| formula | space group | case | functional | remark | result | measured |
|---|---|---|---|---|---|---|
| Ni3Ir13 | Amm2 | - | r2SCAN | - | closest Ni–Ir contact distance 2.63 angstrom; shortest Ir–Ir bond length 2.64 angstrom | - |
| Mo/O-terminated diamond (111) interface | - | - | r2SCAN | - | interfacial energy σ -3.86 J m⁻² | - |
| CrCu8 | I4/mmm | (100) facet, 7.6 Å thick film | HSE06 | - | net magnetic moment μ 0.48 μB/atom | - |
| Sc2ZrF11 | Ibam | - | r2SCAN | - | magnetic Curie temperature 1.7 K; mean-field estimate of the ordering temperature 3.4 K; Weiss temperature θ_W 3.4 K; total magnon bandwidth W_mag 3.5 meV; spin-wave stiffness constant D 3.3 meV Å²; exchange stiffness 0.01 pJ/m | - |
| NaTi2I6 | C2 | - | r2SCAN+U+rVV10 | - | average net Bader charge per Na atom 0.87 e; average net Bader charge per Ti atom 1.52 e; average net Bader charge per I atom -0.65 e | - |
| NdRuAsO | P4/nmm | holes | HSE06 | - | highest power factor normalised by the relaxation time at 300 K 0.016 ×10¹⁰ W/(m K² s); highest power factor normalised by the relaxation time at 600 K 0.093 ×10¹⁰ W/(m K² s); highest power factor normalised by the relaxation time at 900 K 0.36 ×10¹⁰ W/(m K² s) | - |
| monolayer α-In2Se3 (octahedral In down)/Pd (100) interface | - | - | r2SCAN+rVV10 with HSE06 band edges | the sheet didn't stay whole; this method failed a lab check: a barrier's change between two contacts, against spectra | n-type SBH -0.123 eV; p-type SBH 1.661 eV | - |
| Ag2CuNiF6 | P2_1/c | - | r2SCAN+U | - | net magnetic moment μ 0.00 μB/atom | - |
| Li2Ca2BrCl5 | P1 | - | PBEsol | - | calculated band gap E_g 5.33 eV | - |
| thallium tetrathiophosphate (Tl3PS4) | Pnma | - | r2SCAN+rVV10 | - | number of 6s electrons per thallium atom in filled states 1.9; centroid of the occupied Tl 6s PDOS (E_VBM = 0) -4.03 eV; number of 6p electrons per thallium atom in filled states 0.9; number of 3p electrons per phosphorus atom in filled states 2.8; number of 3p electrons per sulfur atom in filled states 4.5; centroid of the occupied S 3p PDOS (E_VBM = 0) -2.40 eV | - |
| wurtzite magnesium sulfide | P6_3mc | - | r2SCAN+SOC | - | valence-band Δ_SO 0.082 eV; valence-band spin splitting 0.00 meV; CB spin splitting 0.00 meV | - |
| CrPt6Al | P4/mmm | on the lattice of CrPt6In | PBEsol | - | mean NN distance 2.770 angstrom; mean distance between the aluminum site and the 12 closest atoms 2.784 angstrom | - |
| Ba2FeS3 | Pnma | - | r2SCAN+rVV10 | - | mean on-site force constant Φ_ii of Ba 75 N/m; mean on-site force constant Φ_ii of Fe 112 N/m; mean on-site force constant Φ_ii of S 91 N/m | - |
| RbCdInI4 | P21/m | - | r2SCAN+rVV10 | - | number of 5p electrons per indium atom in filled states 0.9; number of 5p electrons per iodine atom in filled states 5.5; centroid of the occupied I 5p PDOS (E_VBM = 0) -1.52 eV | - |
| Ca6SeS5 | C2/m | - | r2SCAN shifted to the HSE06 gap | - | refractive index in the long-wavelength limit 2.15; electronic dielectric constant 4.60; refractive index at a wavelength of 589 nm 2.23; long-wavelength birefringence 0.000; birefringence (λ = 589 nm) 0.000; Abbe no. 19 | - |
| discandium carbide (Sc2C) | P-3m1 | +1% biaxial strain in (0001), no Poisson relaxation | PBEsol | - | lowest Γ-point phonon frequency excluding acoustic modes (imaginary reported as negative) 207.7 cm^-1 | - |
| Cd0.114Mg0.886Se | F-43m | random alloy | r2SCAN+rVV10 | - | average nearest-neighbor distance d(Cd–Se) 2.64 angstrom; average nearest-neighbor distance d(Mg–Se) 2.57 angstrom | - |
| double perovskite LiBa2OsO6 | - | (110) facet, outermost layer 2 O, subsurface LiBa2OsO2 | r2SCAN | - | atom-projected moment m of the Os atoms closest to the surface 0.23 μ_B | - |
| TiTa5C6 | P-3m1 | - | rSCAN | - | DOS near E_F (about ±0.4 eV) 0.295 states/eV per atom | - |
| KYS2 | R-3m | +2% (11-20) biaxial strain | LDA | - | cell volume per atom 24.9 Å3/atom | unstrained KYS2 (R-3m): volume 25.54 Å³/atom (293 K, diffraction) |
| Na2CdBr4 | Cmmm | - | HSE06 | - | cell volume per atom 30.1 Å3/atom | - |
| Fr2YInI6 | Fm-3m | - | r2SCAN+rVV10 shifted to the HSE06 gap | - | refractive index in the long-wavelength limit 2.04; electronic dielectric constant 4.14; refractive index at a wavelength of 589 nm 2.15; Abbe no. 11; energy at which direct absorption first reaches 1 per micrometre 3.14 eV; calculated excess of the optical onset over the energy gap 0.19 eV | - |
| FePdAl2 | P4/mmm | double counting: fixed, bands: pbesol, kelvin: 600 | PBEsol+DMFT at 600 K with a fixed double counting | - | magnetic-ion contribution to the states at the poorer edge of the DMFT gap (0 if there is no gap or a wide band sets it) 0.00 % | - |
| ordered Sn0.5Ge0.5Se | P2_1/m | sheet, 1 ML | r2SCAN+rVV10 | - | surface electron affinity (EA) 3.36 eV | - |
| Ba4GeTeBr2 | P2/m | - | SG4 | - | polycrystalline shear modulus in the Voigt-Reuss-Hill approximation 12.22 GPa; Hill-averaged Young's modulus 30.70 GPa; Poisson's ratio (Voigt–Reuss–Hill average) 0.257; aggregate compressional wave velocity V_P 2.781 km/s; v_t (polycrystal) 1.591 km/s; Debye temperature Θ_D from the average sound velocity 155.1 K | - |
| Ti8B16H | P-6m2 | - | r2SCAN | - | D_calc 4.49 g/cc; cohesive energy 6.56 eV per atom; DOS at the Fermi level 0.176 per eV per atom | - |
| Ba3PtSe2 | Immm | - | r2SCAN+rVV10 | - | root mean square displacement (RMSD) of Ba along the crystallographic a axis at 298 K 0.107 angstrom; root-mean-square displacement of barium atoms along b at 298 K 0.111 angstrom; rms displacement of Ba along c at 298 K 0.107 angstrom; root mean square displacement (RMSD) of Pt along the crystallographic a axis at 298 K 0.120 angstrom; root-mean-square displacement of platinum atoms along b at 298 K 0.130 angstrom; rms displacement of Pt along c at 298 K 0.117 angstrom | - |
| GdY2PdPt2In3 | Amm2 | - | r2SCAN | - | worst-axis resistivity scaling figure of merit ρ_0 × λ 31.0 ×10⁻¹⁶ Ω m² | - |
| ZrSeHI | - | sheet, two monolayers stacked with a 180° twist, selenium above hydrogen | HLE17 | doubtful | electron affinity (EA) 4.00 eV | - |
| ThRhAs | P4/nmm | - | r2SCAN | - | D_calc 10.04 g/cc; mean NN distance 2.692 angstrom | - |
| Co2Fe3Cr(PO4)6 | R3 | - | r2SCAN+U | - | magnetisation μ_0M 0.16 T | - |
| LaNi6Cu6 | C2/m | neutral Ni vacancy (V_Ni) (10-fold site), relative to the pure elements, supercell of 26 atoms | LDA | doubtful: it includes the strain energy of another functional's geometry | formation energy 1.66 eV | - |